{"compound": "Sn2V3S6", "space_group": "R-3", "method": "r²SCAN", "incompressibility [GPa]": 57}
{"compound": "SeO2", "space_group": "P42/mnm", "method": "BEEF-vdW", "incompressibility [GPa]": 145}
{"compound": "LuBi", "space_group": "P63/mmc", "method": "r2SCAN+rVV10", "incompressibility [GPa]": 62}
{"compound": "orthorhombic lead(II) chloride", "method": "r2SCAN+rVV10", "incompressibility [GPa]": 33, "measured": "bulk modulus 34 GPa (powder, high-pressure XRD equation of state)"}
{"compound": "tetragonal Mg₅Fe₃H₂₀", "space_group": "I4̄, #82", "method": "GGA-PBEsol", "incompressibility [GPa]": 66}
{"compound": "orthorhombic CaNiAl₂", "space_group": "Cmcm, #63", "method": "r²SCAN", "incompressibility [GPa]": 64}
{"compound": "orthorhombic Sr₄Zn₃Ge", "space_group": "Pmm2, #25", "method": "r²SCAN", "incompressibility [GPa]": 29}
{"compound": "tetragonal ordered Sn₀.₁₂₅Ge₀.₇₅Si₀.₁₂₅", "space_group": "I4̄2m, #121", "method": "r2SCAN+rVV10", "incompressibility [GPa]": 72}
{"compound": "cubic LiPd₂Bi", "space_group": "Fm3̄m, #225", "method": "r2SCAN+rVV10", "incompressibility [GPa]": 102}
{"compound": "orthorhombic Ta₄CuPtAl₄", "space_group": "Amm2, #38", "method": "PET-OMat-S (machine-learned potential)", "incompressibility [GPa]": 163}
{"compound": "tetragonal PtHg₂", "space_group": "P4/mmm, #123", "method": "r²SCAN", "incompressibility [GPa]": 100}
{"compound": "TiNi3Ge2", "space_group": "P63/mmc", "method": "r²SCAN", "incompressibility [GPa]": 183}
{"compound": "tetragonal Zr₂Ni₂Sn", "space_group": "P4₂/mnm, #136", "method": "r²SCAN", "incompressibility [GPa]": 145}
{"compound": "orthorhombic cesium tetrachlorocobaltate(II)", "space_group": "Pnma, #62", "method": "r2SCAN+U+rVV10", "incompressibility [GPa]": 16, "measured": "bulk modulus 17 GPa"}
{"compound": "orthorhombic strontium monogermanide", "space_group": "Pnma, #62", "method": "r²SCAN", "incompressibility [GPa]": 43}
{"compound": "TaNb3C4", "space_group": "Cmmm", "method": "GGA-PBEsol", "incompressibility [GPa]": 327}
{"compound": "monoclinic Ca₄Fe₉O₁₇", "space_group": "C2, #5", "method": "r²SCAN", "incompressibility [GPa]": 153}
{"compound": "trigonal MnFeSi", "space_group": "P3̄m1, #164", "method": "r²SCAN", "incompressibility [GPa]": 136}
{"compound": "cubic RaHfS₃", "space_group": "Pm3̄m, #221", "method": "r2SCAN+rVV10", "incompressibility [GPa]": 84}
{"compound": "orthorhombic Ca₇FePt₂₄O₄₈", "space_group": "Cmmm, #65", "method": "r²SCAN", "incompressibility [GPa]": 209}
{"compound": "tetragonal Al₂(CN₂)C", "space_group": "P4̄m2, #115", "method": "r²SCAN", "incompressibility [GPa]": 128}
{"compound": "monoclinic CuCo(PO₄)₂", "space_group": "P2₁/m, #11", "method": "r2SCAN+U", "incompressibility [GPa]": 53}
{"compound": "orthorhombic ZrTi₂N₄", "space_group": "Cmcm, #63", "method": "MACE-MPA-0 (machine-learned potential)", "incompressibility [GPa]": 254}
{"compound": "tetragonal YIrGaAl₄", "space_group": "P4/mmm, #123", "method": "r²SCAN", "incompressibility [GPa]": 106}